Simulation summary

Formula & Symmetry & System & experiment & Theory & Remark & Result \\
\hline
Hf$_{2}$S$_{2}$Se$_{4}$Ta & P3m1 & - & - & rVV10 & - & formation energy -1.2 eV/atom \\
smirnite (Bi$_{2}$O$_{5}$Te) & - & - & band gap = 3.21 eV & r2SCANh & - & calculated band gap 3.4 eV \\
melt-quenched amorphous 63SnO2–37ZnO (mol%) & - & - & - & r2SCAN+rVV10 & a learned potential made the glass & Cahill-Pohl minimum thermal conductivity at 300 K 0.96 W/(m K); Cahill-Pohl minimum thermal conductivity at high temperature 1.1 W/(m K); longitudinal speed of sound 5.11 km/s; transverse speed of sound 2.66 km/s \\
AsS$_{6}$Sb$_{3}$ & Cmc2$_{1}$ & - & - & r2SCAN+rVV10 & - & electrons per atom (filled shells, S 3p) 4.6; band centre from the valence band top (filled shells, S 3p) -2.45 eV \\
Ga$_{2}$GeIr & Cmcm & - & - & r2SCAN meta-GGA & - & shear modulus 45.1 GPa; Young's modulus 121 GPa; Poisson ratio 0.34; density 10.3 g/cm³; hydrostatic bulk modulus 124 GPa; universal anisotropy index 2.0 \\
AlPSiSr$_{2}$ & P2$_{1}$/m & conduction electrons & - & r2SCAN+SOC & The undoped crystal's own electrons and holes change the coefficient by 10 μV/K or more up to 10¹⁹ per cm³ at 600 K and up to 10²⁰ at 900 K, and the second set's often at heavier doping and lower temperature too. Those values, of which some even have their sign reversed, hang on the gap, and on giving electrons and holes the same relaxation time. r2SCAN usually makes a gap too narrow. HSE06 gives these bands a gap of 0.73 eV & highest power factor over relaxation time (300 K) 15 ×10¹⁰ W/(m K² s); highest power factor over relaxation time (600 K) 32 ×10¹⁰ W/(m K² s); highest power factor over relaxation time (900 K) 44 ×10¹⁰ W/(m K² s) \\
MoS$_{3}$Ti & P2$_{1}$/m & (10$\bar{1}$) face & - & RPBE & - & adsorption energy of O by RPBE 0.08 eV; adsorption energy of C by RPBE 4.03 eV; adsorption energy of C less that of O by RPBE 3.946 eV \\
Fm$\bar{3}$m Pb (100)/P4/nmm SnO (001) junction & - & - & - & r2SCAN+rVV10 & this method failed a lab check: work of separation & work of separation 0.373 J/m² \\
ordered Hg$_{0.5}$Cd$_{0.5}$S & Pna2$_{1}$ & - & - & HSE06+SOC & - & undoped conductivity over relaxation time (900 K) 0.0018 ×10¹⁸ per Ω m s \\
BiNb$_{3}$O$_{9}$ & P2$_{1}$/m & - & - & GW (G0W0@r2SCAN) & - & calculated band gap 3.6 eV \\
C$_{17}$H$_{10}$N$_{5}$O$_{8}$Se$_{4}$ & P$\bar{1}$ & - & - & PBEsol+D3(BJ) & - & hole mass (harmonic mean over directions) 2.359 m_e \\
DyHo$_{2}$N$_{4}$Y & P2/m & - & - & r2SCAN meta-GGA & - & electron effective mass 0.20 m_e \\